DFT results

B2 ScCu (Pm-3m) by GGA-PBEsol => density 5.435 g/cm³, mean distance to the nearest neighbour 2.782 Å, lattice constant a 3.212 Å, mean distance from the Cu site to its 8 nearest neighbours 2.782 Å; vs measured: a = 3.256 Å (diffraction)